Computed values

r2SCAN+rVV10 gives F5 Na1 Sn2 (P-1) a ρ of 4.73 g cm⁻³ and an E_coh per atom of 4.15 eV/atom. Experiment gives F5 Na1 Sn2 (tetragonal) a density of 4.24 g/cm³ (293 K).

DFT-r2SCAN gives Ca5 Cu2 N6 (I4/mmm) a largest site-resolved magnetic moment of 0.38 μB, a saturation magnetisation μ_0M_s of 0.22 T, an absolute spin polarisation at the Fermi level of 37 % and an energy gain of the FM state over the most stable alternative spin configuration of 43 meV per magnetic atom.

r2SCAN+rVV10 gives H9 La4 (P4/mmm) a ρ of 5.28 g cm⁻³, a decomposition energy ΔEd (compound minus competing phases) of 7 meV per atom, an E_coh per atom of 3.66 eV/atom and an electronic DOS g(EF) of 0.21 per eV per atom.

PET-OMAD-S (machine-learned potential) predicts that antifluorite Li2Se (Fm-3m) (-0.8% uniaxial strain along [001]) has a volume of 17.5 A^3/atom. When unstrained Li2Se (Fm-3m) is measured, the volume is 18.05 Å³/atom (diffraction).

PBE+D3(BJ) gives a two-dimensional crystal of Mo1 Se1 Te1 (R3m) (3L) a cleavage energy Ecl of 0.66 J/m^2.

r2SCAN+D4 gives Bi1 Ge1 Te3 (P-31m) a net spin moment of 0.00 μB per atom.

phonons alone in r2SCAN, at 300 K predicts that RbCo2P2 (I4/mmm) has a r2SCAN electron mean free path at room temperature of 13.2 nm.

r2SCAN+rVV10 gives CdI2-type iron(II) chloride a ρ of 3.33 g cm⁻³ and an E_coh per atom of 3.66 eV/atom. As measured, FeCl2 (CdCl2 type, R-3m) has a density of 3.16 g/cm³ (artificial material). As measured, FeCl2 (R-3m) has a cohesive energy of 234 kcal/mol, or 3.38 eV per atom (298 K).

PBE0@PBE gives a sheet of AgSbBr4 (P2/m) (1 layer) a calculated band gap Eg of 3.45 eV.

DFT-PBEsol gives wurtzite boron phosphide a lattice parameter along the a axis of 3.180 angstrom, a lattice constant c of 5.275 angstrom, a ρ of 3.004 g cm⁻³, an average nearest-neighbor distance of 1.952 angstrom and a P–neighbour distance averaged over the 4 closest atoms of 1.958 angstrom. In the lab, BP (sphalerite, F-43m) shows a density of 2.97 g/cm³ (theoretical (X-ray) density).

DFT-PBEsol predicts that Pt2Ge (I4/mmm) (wavelength: 800, thickness: 10) has a minimum ħω_p over polarizations of 5.88 eV, a second-highest principal plasma energy divided by the highest of 0.66, an optical reflectance for 800 nm light of 65 %, a Q_LSP (−ε′/ε″) at 800 nm of 0.37, a lightness index L* of 81 and an a* value of 1.

DFT-PBEsol predicts that AlBAs2 (P-4m2) (+1% uniaxial strain along [100], other dimensions held) has an average nearest-neighbor distance of 2.221 angstrom, a d_min(Al–first shell) of 2.408 angstrom and a longest Al–X distance (X = first-shell neighbor) of 2.413 angstrom.